Computed values

In experiments on Ru (P63/mmc), the linear thermal expansion coefficient is 6.4 10⁻⁶/K (298 K), the linear thermal expansion coefficient is 6.7 10⁻⁶/K (hcp, in the basal plane, 300 K), the linear thermal expansion coefficient is 8.8 10⁻⁶/K (hexagonal, along c, 323 K) and the heat capacity is 24.06 J/(mol K) (hcp, 298 K). According to LDA, ruthenium (Ru) has a minimum optical phonon frequency ω_min at the Γ point (imaginary modes negative) of 198.8 1/cm, a linear CTE α_avg (300 K) of 5.529 10⁻⁶/K, an α⊥c(300 K) of 4.989 10⁻⁶/K, a linear thermal expansivity along c at room temperature of 6.610 10⁻⁶/K, a thermodynamic Grüneisen parameter γth at room temperature of 2.072 and a Cp(300 K) of 23.71 J/(mol K).
According to r2SCAN, hafnium niobium carbide (Hf3NbC4) in Pmmm has a minimum optical phonon frequency ω_min at the Γ point (imaginary modes negative) of 125.5 1/cm, a linear CTE α_avg (300 K) of 5.710 10⁻⁶/K, a thermodynamic Grüneisen parameter γth at room temperature of 1.787, a Cp(300 K) of 152.00 J/(mol K) and an entropy at 298.15 K of 154.56 J/(mol K).
According to r2SCAN, LaCuBN in P4/nmm has a minimum optical phonon frequency ω_min at the Γ point (imaginary modes negative) of 108.6 1/cm, a linear CTE α_avg (300 K) of 11.15 10⁻⁶/K, a thermodynamic Grüneisen parameter γth at room temperature of 1.800, a Cp(300 K) of 85.04 J/(mol K) and an entropy at 298.15 K of 100.44 J/(mol K).
According to PBEsol, Sc3S in Cmcm has a minimum optical phonon frequency ω_min at the Γ point (imaginary modes negative) of 132.5 1/cm, a linear CTE α_avg (300 K) of 11.78 10⁻⁶/K, a thermodynamic Grüneisen parameter γth at room temperature of 1.327, a Cp(300 K) of 96.00 J/(mol K) and an entropy at 298.15 K of 115.16 J/(mol K).
At the PET-OMAD-S (machine-learned potential) level, lithium magnesium arsenide (LiMgAs) in F-43m shows a minimum optical phonon frequency ω_min at the Γ point (imaginary modes negative) of 243.7 1/cm, a linear CTE α_avg (300 K) of 15.56 10⁻⁶/K, a thermodynamic Grüneisen parameter γth at room temperature of 1.187, a Cp(300 K) of 68.43 J/(mol K) and an entropy at 298.15 K of 81.66 J/(mol K).
Measurements on Nb0.75Sb0.25 (alloy, Pm-3n) at ambient pressure find a heat capacity of 24.45 J/(mol K) (300 K, heat-pulse calorimetry). At the PET-OMAD-S (machine-learned potential) level, A15 Nb3Sb (at p = 8 GPa) shows a minimum optical phonon frequency ω_min at the Γ point (imaginary modes negative) of 116.6 1/cm, a linear CTE α_avg (300 K) of 7.246 10⁻⁶/K, a thermodynamic Grüneisen parameter γth at room temperature of 1.935, a Cp(300 K) of 95.00 J/(mol K) and an entropy at 298.15 K of 123.88 J/(mol K).
According to PET-OMAD-S (machine-learned potential), Ti2In in P63/mmc has a minimum optical phonon frequency ω_min at the Γ point (imaginary modes negative) of 48.90 1/cm, a linear CTE α_avg (300 K) of 9.261 10⁻⁶/K, an α⊥c(300 K) of 9.158 10⁻⁶/K, a linear thermal expansivity along c at room temperature of 9.466 10⁻⁶/K, a thermodynamic Grüneisen parameter γth at room temperature of 1.342 and a Cp(300 K) of 71.10 J/(mol K).
According to PBEsol, Mg2PdAg in P4/mmm has a minimum optical phonon frequency ω_min at the Γ point (imaginary modes negative) of 101.5 1/cm, a linear CTE α_avg (300 K) of 17.96 10⁻⁶/K, a thermodynamic Grüneisen parameter γth at room temperature of 1.954, a Cp(300 K) of 97.52 J/(mol K) and an entropy at 298.15 K of 141.48 J/(mol K).
According to PET-OMAD-S (machine-learned potential), indium aluminum sulfide (InAlS3) in R3c has a minimum optical phonon frequency ω_min at the Γ point (imaginary modes negative) of 90.69 1/cm, a linear CTE α_avg (300 K) of 7.516 10⁻⁶/K, a thermodynamic Grüneisen parameter γth at room temperature of 0.999, a Cp(300 K) of 112.70 J/(mol K) and an entropy at 298.15 K of 137.25 J/(mol K).
According to PBEsol, L12 TiIr3 in Pm-3m has a minimum optical phonon frequency ω_min at the Γ point (imaginary modes negative) of 133.7 1/cm, a linear CTE α_avg (300 K) of 6.525 10⁻⁶/K, a thermodynamic Grüneisen parameter γth at room temperature of 2.272, a Cp(300 K) of 97.28 J/(mol K) and an entropy at 298.15 K of 130.20 J/(mol K).
At the PBEsol level, ordered AlAs0.25P0.75 in P3m1 shows a minimum optical phonon frequency ω_min at the Γ point (imaginary modes negative) of 65.56 1/cm, a linear CTE α_avg (300 K) of 2.798 10⁻⁶/K, an α⊥c(300 K) of 2.943 10⁻⁶/K, a linear thermal expansivity along c at room temperature of 2.508 10⁻⁶/K, a thermodynamic Grüneisen parameter γth at room temperature of 0.419 and a Cp(300 K) of 42.14 J/(mol K).
According to PET-OMAD-S (machine-learned potential), In3BP4 in P-4m2 has a minimum optical phonon frequency ω_min at the Γ point (imaginary modes negative) of 50.20 1/cm, a linear CTE α_avg (300 K) of 5.735 10⁻⁶/K, a thermodynamic Grüneisen parameter γth at room temperature of 0.790, a Cp(300 K) of 174.72 J/(mol K) and an entropy at 298.15 K of 224.56 J/(mol K).
At the r2SCAN level, HfPdCuIn intermetallic in F-43m shows a minimum optical phonon frequency ω_min at the Γ point (imaginary modes negative) of 110.2 1/cm, a linear CTE α_avg (300 K) of 12.05 10⁻⁶/K, a thermodynamic Grüneisen parameter γth at room temperature of 2.266, a Cp(300 K) of 100.24 J/(mol K) and an entropy at 298.15 K of 165.48 J/(mol K).
At the PBEsol level, Y2PtAg intermetallic in Fm-3m shows a minimum optical phonon frequency ω_min at the Γ point (imaginary modes negative) of 52.83 1/cm, a linear CTE α_avg (300 K) of 13.65 10⁻⁶/K, a thermodynamic Grüneisen parameter γth at room temperature of 2.119, a Cp(300 K) of 101.96 J/(mol K) and an entropy at 298.15 K of 189.92 J/(mol K).
According to PBEsol, hafnium lutetium boride (HfLuB4) in Pmmm has a minimum optical phonon frequency ω_min at the Γ point (imaginary modes negative) of 158.6 1/cm, a linear CTE α_avg (300 K) of 5.265 10⁻⁶/K, a thermodynamic Grüneisen parameter γth at room temperature of 1.308, a Cp(300 K) of 101.22 J/(mol K) and an entropy at 298.15 K of 90.48 J/(mol K).
At the PET-OMAD-S (machine-learned potential) level, SnAs in P63/mmc shows a minimum optical phonon frequency ω_min at the Γ point (imaginary modes negative) of 72.15 1/cm, a linear CTE α_avg (300 K) of 15.05 10⁻⁶/K, an α⊥c(300 K) of 12.60 10⁻⁶/K, a linear thermal expansivity along c at room temperature of 19.94 10⁻⁶/K, a thermodynamic Grüneisen parameter γth at room temperature of 1.731 and a Cp(300 K) of 49.82 J/(mol K).
At the r2SCAN level, NbW3 intermetallic in P4/mmm shows a minimum optical phonon frequency ω_min at the Γ point (imaginary modes negative) of 150.9 1/cm, a linear CTE α_avg (300 K) of 4.501 10⁻⁶/K, an α⊥c(300 K) of 4.498 10⁻⁶/K, a linear thermal expansivity along c at room temperature of 4.507 10⁻⁶/K, a thermodynamic Grüneisen parameter γth at room temperature of 1.584 and a Cp(300 K) of 95.56 J/(mol K).
According to PBEsol, magnesium beryllium selenide (MgBe2Se3) in Cc has a minimum optical phonon frequency ω_min at the Γ point (imaginary modes negative) of 73.87 1/cm, a one-third of the trace of the high-frequency dielectric tensor of 5.742, a linear CTE α_avg (300 K) of 6.534 10⁻⁶/K, a thermodynamic Grüneisen parameter γth at room temperature of 0.730, a Cp(300 K) of 126.90 J/(mol K) and an entropy at 298.15 K of 153.90 J/(mol K).
In experiments on Fe (Im-3m), the linear thermal expansion coefficient is 12.1 10⁻⁶/K (298 K) and the Grüneisen parameter is 1.6 (derived from expansion, compressibility and heat capacity). In experiments on Fe (alpha, Im-3m), the linear thermal expansion coefficient is 11.7 10⁻⁶/K. In experiments on Fe (α, bcc, Im-3m), the linear thermal expansion coefficient is 11.9 10⁻⁶/K (273 to 373 K) and the heat capacity is 25 J/(mol K) (298 K). At the LDA level, ε-iron (Fe) shows a minimum optical phonon frequency ω_min at the Γ point (imaginary modes negative) of 254.1 1/cm, a linear CTE α_avg (300 K) of 6.911 10⁻⁶/K, an α⊥c(300 K) of 5.676 10⁻⁶/K, a linear thermal expansivity along c at room temperature of 9.382 10⁻⁶/K, a thermodynamic Grüneisen parameter γth at room temperature of 1.851 and a Cp(300 K) of 22.87 J/(mol K).
As measured, CuGaS2 (I-42d) has a heat capacity of 89.2 J/(mol K) (single crystal). As measured, CuGaS2 (I-42d) has a linear thermal expansion coefficient of 8.83 10⁻⁶/K (295 K, quoted from Yamamoto et al. 1979). According to PET-OMAD-S (machine-learned potential), CuGaS2 in Cc has a minimum optical phonon frequency ω_min at the Γ point (imaginary modes negative) of 79.04 1/cm, a linear CTE α_avg (300 K) of 7.994 10⁻⁶/K, a thermodynamic Grüneisen parameter γth at room temperature of 0.981, a Cp(300 K) of 90.40 J/(mol K) and an entropy at 298.15 K of 119.16 J/(mol K).
According to PET-OMAD-S (machine-learned potential), CoBi intermetallic in P63/mmc has a minimum optical phonon frequency ω_min at the Γ point (imaginary modes negative) of 108.2 1/cm, a linear CTE α_avg (300 K) of 12.82 10⁻⁶/K, an α⊥c(300 K) of 18.98 10⁻⁶/K, a linear thermal expansivity along c at room temperature of 0.501 10⁻⁶/K, a thermodynamic Grüneisen parameter γth at room temperature of 1.994 and a Cp(300 K) of 49.00 J/(mol K).
According to PBEsol, InAl2P2N in Imm2 has a minimum optical phonon frequency ω_min at the Γ point (imaginary modes negative) of 121.6 1/cm, a linear CTE α_avg (300 K) of 3.991 10⁻⁶/K, a thermodynamic Grüneisen parameter γth at room temperature of 0.652, a Cp(300 K) of 120.66 J/(mol K) and an entropy at 298.15 K of 129.96 J/(mol K).
As measured, RuGa2 (Fddd) has a heat capacity of 72.15 J/(mol K) (polycrystal, 300 K, laser flash). According to r2SCAN, RuGa2 intermetallic in Fddd has a minimum optical phonon frequency ω_min at the Γ point (imaginary modes negative) of 77.56 1/cm, a linear CTE α_avg (300 K) of 10.12 10⁻⁶/K, a thermodynamic Grüneisen parameter γth at room temperature of 1.954, a Cp(300 K) of 71.16 J/(mol K) and an entropy at 298.15 K of 91.23 J/(mol K).
In experiments on HgS (P3221), the linear thermal expansion coefficient is 18.8 10⁻⁶/K (along c, 293 to 473 K), the linear thermal expansion coefficient is 17.78 10⁻⁶/K (cinnabar, in the basal plane, 298 K), the linear thermal expansion coefficient is 18.8 10⁻⁶/K (cinnabar (α), along c, 293 to 473 K) and the heat capacity is 48.4 J/(mol K) (298.15 K, evaluated compilation). According to r2SCAN, alpha-mercury sulfide (HgS) has a minimum optical phonon frequency ω_min at the Γ point (imaginary modes negative) of 35.79 1/cm, a linear CTE α_avg (300 K) of 23.05 10⁻⁶/K, an α⊥c(300 K) of 22.80 10⁻⁶/K, a linear thermal expansivity along c at room temperature of 23.54 10⁻⁶/K, a thermodynamic Grüneisen parameter γth at room temperature of 0.779 and a Cp(300 K) of 47.32 J/(mol K).